First-principles data

Ca2Rh3Mg (R-3m) by PBEsol+DMFT -> Sommerfeld coefficient γ 8.400 mJ/(mol K²)
NbSi (Fm-3m) by PBEsol+DMFT -> Sommerfeld coefficient γ 3.656 mJ/(mol K²)
MgNi2AuN (P4/mmm) by PBEsol+DMFT -> Sommerfeld coefficient γ 11.495 mJ/(mol K²)
ReB2-type RuB2 (P63/mmc), +1% uniaxial strain along [0001] by PBEsol+DMFT -> Sommerfeld coefficient γ 2.745 mJ/(mol K²) [measured: RuB2 (Pmmn): Sommerfeld coefficient = 1.65 mJ/(mol K²) (from 0.085 to 3 K, from the heat capacity, on a polycrystal)]
CaFe2C2 (I4/mmm), under 2 GPa pressure by PBEsol+DMFT -> Sommerfeld coefficient γ 6.485 mJ/(mol K²)
rock-salt CrC, +1.6% (110) biaxial strain, out-of-plane dimension fixed by PBEsol+DMFT -> Sommerfeld coefficient γ 11.444 mJ/(mol K²)
Nb4Mn3Fe (Pmmm) by PBEsol+DMFT -> Sommerfeld coefficient γ 21.312 mJ/(mol K²)
TaNbAsN (Pc) by PBEsol+DMFT -> Sommerfeld coefficient γ 1.684 mJ/(mol K²)
Zr4V2CN5 (P3m1) by PBEsol+DMFT -> Sommerfeld coefficient γ 11.69 mJ/(mol K²)
Pd3Cu2 (R-3m) by PBEsol+DMFT -> Sommerfeld coefficient γ 14.670 mJ/(mol K²)
Cr2AlB (P63/mmc) by PBEsol+DMFT -> Sommerfeld coefficient γ 14.280 mJ/(mol K²)
Ni3In (P63/mmc) by PBEsol+DMFT -> Sommerfeld coefficient γ 28.444 mJ/(mol K²) [measured: Sommerfeld coefficient = 51.6 mJ/(mol K²) (with the phonons' share taken from Ni₃Sn, at a low temperature, from the heat capacity, on a sintered polycrystal)]
VW3CN3 (P3m1), (11-20) surface, 4.3 Å film by PBEsol+DMFT -> Sommerfeld coefficient γ 21.760 mJ/(mol K²)
PtNi2Si4 (R-3m) by PBEsol+DMFT -> Sommerfeld coefficient γ 4.494 mJ/(mol K²)
TiAg2 (P6/mmm) by PBEsol+DMFT -> Sommerfeld coefficient γ 7.458 mJ/(mol K²)
Nd2CuO4 (I4/mmm), under 4.5 GPa pressure by PBEsol+DMFT -> Sommerfeld coefficient γ 3.010 mJ/(mol K²)